Simulation summary

- InNiSr in Pnma: r2SCAN resistivity times mean free path along worst axis 33.3 ×10⁻¹⁶ Ω m²
- Sr2Ni5Ge4 in Fmmm: r2SCAN unscreened plasma energy of free electrons 3.72 eV, least unscreened plasma energy over polarisations 3.11 eV, lowest plasmon 14.59 eV, plasmonic quality −ε1/ε2 at 633 nm 0.01, sunlight absorbed by an opaque piece 46 %, daylight through a 10 nm film 35 %
- C18H26CuN4O4S2 in P-1: r²SCAN+rVV10 electron density of states mass 12 m_e, effective density of conduction states at 300 K 1e+21 per cm³, distance to the next conduction band of its spin 0.99 eV, distance to the conduction bottom of the other spin 1.02 eV, hole density of states mass 9.5 m_e, effective density of valence states at 300 K 7.4e+20 per cm³
- AgO in P2_1/c: r2SCAN shear modulus 19.9 GPa, Young's modulus 55.0 GPa, Poisson ratio 0.38, density 7.60 g/cm³, hydrostatic bulk modulus 73.3 GPa, universal anisotropy index 2.9 [measured: density = 7.483 g/cm³ (298 K)]
- HfBaN2 in P4/nmm: HSE06 calculated least direct gap 2.32 eV [measured: smallest direct gap = 2.18 eV (298 K, diffuse reflectance)]
- Co2Ac3NaO9 in P321: r²SCAN+U distance to the next valence band of its spin 0.05 eV
- Pt8IrV2 in C2/m: r2SCAN states at the Fermi level 0.93 per eV per atom
- CrS in P6_3/mmc: r²SCAN+rVV10 (remark: not the ground state) formation energy -0.89 eV/atom [measured: CrS (phase not stated): formation enthalpy = -37.2 kcal/mol (298 K)]
- CoTiZr in Imma: r2SCAN quadrupole coupling size (Ti) 21.2 MHz, highest NQR line (Ti) 4.54 MHz, field gradient Vzz (Co) -1.81 ×10²¹ V/m², field gradient's asymmetry (Co) 0.18, quadrupole coupling size (Co) 18.4 MHz, highest NQR line (Co) 3.92 MHz
- orthorhombic BiSbSe3, Se-site vacancy (VSe), on the 4c site with fractional coordinates (0.21, 0.25, 0.3): HSE06 (remark: further charges may be stable) transition level above valence band (+2/0) 1.14 eV, transition level below conduction band (+2/0) 0.19 eV
- Mg3MnO4 in I4/mmm: r²SCAN+U formation energy -2.75 eV/atom
- TiMnBi2O6 (100) in Pm: r²SCAN+U surface energy 0.62 J/m2
- fluorite-type PbO2, at 4.5 gigapascals: r2SCAN lattice constant a 5.284 Å, density 10.77 g/cm³, mean distance to the nearest neighbour 2.288 Å, shortest distance from O to its first shell of neighbours 2.288 Å, longest distance from O to its first shell of neighbours 2.288 Å, change in volume -2.556 % [measured: PbO2 (fluorite, Fm-3m) at ambient pressure: a = 5.349 Å; PbO2 (plattnerite, P42/mnm) at ambient pressure: density = 9.63 g/cm³ (calculated from unit cell)]
- Ta2FeTe6 in C2/m: r²SCAN+rVV10 volume 29.9 Å³/atom
- LaAl3B4O12 in R32: r2SCAN rms displacement along one axis at 298 K (La) 0.072 Å, rms displacement along one axis at 298 K (Al) 0.060 Å, rms displacement along one axis at 298 K (B) 0.064 Å, rms displacement along one axis at 298 K (O) 0.073 Å
- Ca2ZrO4 in Pbam, O vacancy, site 4g at 0.23 0.04 0: r²SCAN with HSE06 band edges (remark: further charges may be stable) zero phonon line (hole capture at charge +1) 3.19 eV, mean phonon energy (hole capture at charge +1) 51 meV, emission peak if radiative (hole capture at charge +1) 2.02 eV
- Np2SrK3O9 in P3m1: r²SCAN+U formation energy -2.67 eV/atom
- Ba2LaTaO6 in R-3, -1% biaxial strain in the (11-20) plane: HSE06 (remark: doubtful: the cells may differ in a second way, such as a distortion that only some of them made, so their differences needn't come from the stated change) calculated smallest direct gap 5.231 eV, hole mass (harmonic mean over directions) 1.524 m_e, energy relative to the unstrained cell 1.723 meV/atom, mean in-plane stress, positive in tension -1.871 GPa
- Mo12ZrLu6EuO48 in P1: HSE06 calculated least direct gap 0.85 eV
- NiSr2SbO6 in I4/m, at 300 kelvin: r²SCAN+U frequency below which heat is carried (50%) 73 cm-1, frequency below which heat is carried (90%) 258 cm-1
- Ga2FeSe4 in P-42m, at 300 kelvin: r2SCAN cubic forces at classical thermal displacements percent of harmonic 19, four phonon percent of heat carrying phonons scattering 9, tunnelling percent of conductivity 1
- ZrLuF7 in P2_1: r²SCAN + spin-orbit coupling valence spin splitting 0.00 meV, conduction spin splitting 3 meV
- Be4Cd2Se3Te3 in P3m1: PBEsol electron effective mass 0.16 m_e
- Al3IrTa2 in P6_3/mmc: r2SCAN shear modulus 119 GPa, Young's modulus 299 GPa, Poisson ratio 0.25, density 11.5 g/cm³, hydrostatic bulk modulus 201 GPa, universal anisotropy index 0.02
- Al2Zn2Ca in P4/nmm: r2SCAN interband ε2 (3 eV) 20, interband ε2 (5 eV) 4.8
- Tl3BiO3 in P21/m: HSE06 calculated least direct gap 1.69 eV, calculated band gap with spin-orbit coupling 1.51 eV, calculated least direct gap with spin-orbit coupling 1.59 eV
- InNi4Ca2Si3 in P-4m2: r2SCAN unscreened plasma energy of free electrons 4.64 eV, least unscreened plasma energy over polarisations 4.02 eV, lowest plasmon 14.87 eV, plasmonic quality −ε1/ε2 at 633 nm 0.52, sunlight absorbed by an opaque piece 36 %, daylight through a 10 nm film 35 %
- Mo3Ta2 in R-3m, keeping the V2Mo3 lattice: PET-OMat-S (machine-learned potential) lowest optical phonon at the zone centre (negative if imaginary) 179.2 cm⁻¹
- HgCd2Mg2SeTe4 in Cm, -2% (010) biaxial strain: HSE06 lowest optical phonon at the zone centre (negative if imaginary) 22.06 cm⁻¹
- Ga3Cu2Y2 in C2/m: r2SCAN field gradient Vzz (Y) 2.17 ×10²¹ V/m², field gradient's asymmetry (Y) 0.60, field gradient Vzz (Cu) 2.71 ×10²¹ V/m², field gradient's asymmetry (Cu) 0.99, quadrupole coupling size (Cu) 14.4 MHz, highest NQR line (Cu) 8.29 MHz
- B24As3P in R3m: r²SCAN+rVV10 shear modulus 188 GPa, Young's modulus 428 GPa
- FePdBr4 in I-4: r²SCAN+U+rVV10 shifted to the HSE06 gap refractive index at long wavelengths 2.20, electronic permittivity 4.85, refractive index at 589 nm 2.46, birefringence at long wavelengths 0.400, birefringence at 589 nm 0.624, onset of direct absorption at 1 per μm 2.46 eV